With r2SCAN+rVV10, we obtain for C2H8NO6P (P21/c) a volume of 8.4 Å³/atom. Experimentally, it has a volume of 8.77 Å³/atom (diffraction).

Calculations on Sr2TeSe (R-3m) with r2SCAN + SOC yield a valence split off energy of 0.69 eV, a valence spin splitting of 0.00 meV, a valence spin splitting coefficient α of 0.00 eV Å, a conduction spin splitting of 0.00 meV and a conduction spin splitting coefficient α of 0.00 eV Å.

With MACE-MPA-0+D3(BJ) (machine-learned potential), we obtain for In2Se5 (Cc) (-3% [100] uniaxial strain) a volume of 27.5 Å³/atom.

With r2SCAN meta-GGA, we obtain for Pb2MnNpS5 (Cmc21) a field gradient Vzz (Mn) of 4.58 ×10²¹ V/m², a field gradient's asymmetry (Mn) of 0.65, a quadrupole coupling size (Mn) of 36.5 MHz and a highest NQR line (Mn) of 10.2 MHz.